DFT results

| compound | space group | case | expt. | theory | result |
|---|---|---|---|---|---|
| Y6C2SeS3 | C2/m, monoclinic | - | - | DFT-r2SCAN | normalized first moment of the occupied S 3p projected density of states about E_F -4.79 eV |
| YPtAg2 | I4/mmm, tetragonal | v_Ag⁰ defect, 36-atom cell, from the pure elements | - | DFT-r2SCAN | energy of formation 0.75 eV |
| akimotoite (MgSiO3) | R-3 | Ni on Mg's site | - | DFT-HSE06 | (2+/+) defect level above the top of the valence band 0.42 eV; (2+/+) defect level below the bottom of the conduction band 7.72 eV; (+/0) defect level above the top of the valence band 0.85 eV; (+/0) defect level below the bottom of the conduction band 7.28 eV; (0/−) defect level above the top of the valence band 5.86 eV; (0/−) defect level below the bottom of the conduction band 2.27 eV |
| La4Sn2O | I4/mmm, tetragonal | - | - | DFT-r2SCAN | ε″ (interband, 0.5 eV) 24; ε″ (interband, 0.75 eV) 25; ε″ (interband, 1 eV) 17; ε″ (interband, 1.25 eV) 19; ε″ (interband, 1.5 eV) 17; ε″ (interband, 2 eV) 12 |
| millerite (nickel(II) sulfide) | - | - | volume = 13.96 Å³/atom (diffraction) | DFT-r2SCAN | volume 13.9 A^3/atom |
| Sc2BiTe | R-3m | - | - | DFT-r2SCAN | bulk elastic modulus 64 GPa |
| Ba2CaS3 | P-3m1, trigonal | Sb_S defect (next to 3 Ba and 3 Ca), 1 in 12 | - | B3LYP | theoretical energy gap between occupied and unoccupied states 1.156 eV; total magnetization of the cell 1 μB; maximum site-projected spin moment 0.462 μB |
| Ti4NbN2 | R-3m, rhombohedral | - | - | DFT-r2SCAN | average partial charge on titanium by Bader partitioning 1.14 e; average partial charge on niobium by Bader partitioning -0.73 e; average partial charge on nitrogen by Bader partitioning -1.92 e |